{"formula": "Sc2CoCuSn2", "sg": "P3m1, trigonal", "xc": "r²SCAN with spin–orbit coupling", "local orbital moment on Co for spin quantisation along the a axis [μB]": 0.082}
{"formula": "Y4IrTe3", "sg": "Cmmm, orthorhombic", "xc": "r²SCAN+rVV10", "G [GPa]": 32.9, "E [GPa]": 84.3, "Poisson ratio": 0.28, "crystal density [g/cm^3]": 6.84, "modulus of hydrostatic compression [GPa]": 63.8, "universal anisotropy index A^U": 0.82}
{"formula": "calcium gallate (CaGa2O4)", "sg": "Pna2_1, orthorhombic", "case": "Ca self-interstitial (Ca_i)", "xc": "HSE06", "remark": "further charges may be stable", "(2+/+) defect level above the top of the valence band [eV]": 4.72, "(2+/+) defect level below the bottom of the conduction band [eV]": 0.15, "(+/0) defect level above the top of the valence band [eV]": 4.83, "(+/0) defect level below the bottom of the conduction band [eV]": 0.04}
{"formula": "Zn2(BO3)(OH)", "sg": "P2_1, monoclinic", "xc": "r2SCAN", "incompressibility [GPa]": 29}
{"formula": "beta-gallia", "sg": "C2/m, monoclinic", "case": "H interstitial defect adjacent to Si replacing Ga (H_i–Si_Ga)", "xc": "r2SCAN", "binding energy (Si_Ga[+] + H_i[+] ⇌ (Si_Ga–H_i)[2+], > 0 is attractive) [eV]": -0.30}
{"formula": "amorphous Si55Al40Ti5 oxide", "xc": "r²SCAN with HSE06's shift", "remark": "a learned potential made the glass", "refractive index (633 nm)": 1.553}
{"formula": "ZrNbV2Ge2", "sg": "P4mm", "xc": "r2SCAN", "first-neighbor distance r(V–Ge) [Å]": 2.59, "V–V nearest-neighbor distance [Å]": 2.59, "first-neighbor distance r(Nb–Ge) [Å]": 2.70, "first-neighbor distance r(Zr–Ge) [Å]": 2.71}
{"formula": "Rb2Hg2PdBr4Cl4", "sg": "C2/m, monoclinic", "xc": "r²SCAN+rVV10", "Vzz(Rb) [×10²¹ V/m²]": -2.17, "η of the EFG at Rb": 0.57, "magnitude of e²qQ/h at the Rb site [MHz]": 7.00, "highest-frequency Rb NQR line [MHz]": 3.69, "Vzz(Cl) [×10²¹ V/m²]": 16.1, "η of the EFG at Cl": 0.28}
{"formula": "δ′-strontium metasilicate", "xc": "r2SCAN", "specific heat at constant volume at 298 K [J/g·K]": 0.532}
{"formula": "ScHfIrAu", "sg": "P4mm, tetragonal", "xc": "r2SCAN", "first-neighbor distance r(Hf–Ir) [Å]": 2.79, "first-neighbor distance r(Sc–Ir) [Å]": 2.85, "first-neighbor distance r(Sc–Au) [Å]": 2.94}
{"formula": "In4Al2PAs5", "sg": "P3m1, trigonal", "xc": "PBEsol", "ΔEf [eV/atom]": -0.2}
{"formula": "Y2Pt", "sg": "Pnma, orthorhombic", "xc": "r2SCAN", "mean Bader basin volume V_Bader of Y [Å³]": 17.7, "mean Bader basin volume V_Bader of Pt [Å³]": 40.1}
{"formula": "Tl2HgTeSe", "sg": "P2_1/m, monoclinic", "xc": "r²SCAN+rVV10", "energy above the hull (EAH) [meV/atom]": 5, "cohesive energy Ec [eV/atom]": 2.45, "crystal density [g/cm^3]": 8.72, "formation energy with SOC [eV/atom]": -0.280}
{"formula": "BaCu2GeS4", "sg": "P3_121, trigonal", "case": "biaxially strained by +1.6% in the (0001) plane, cell otherwise fixed", "xc": "revPBE0", "theoretical smallest valence-to-conduction band gap at the same k-point [eV]": 3.104, "expt.": "unstrained BaCu2GeS4 (P3121): band gap 2.47 eV (powder)"}
{"formula": "defect stannite HgIn2Te4", "xc": "PBE0", "ΔEf [eV/atom]": -0.4}
{"formula": "FrMnInF6", "sg": "Imma, orthorhombic", "xc": "r²SCAN+U", "theoretical Eg [eV]": 2.4}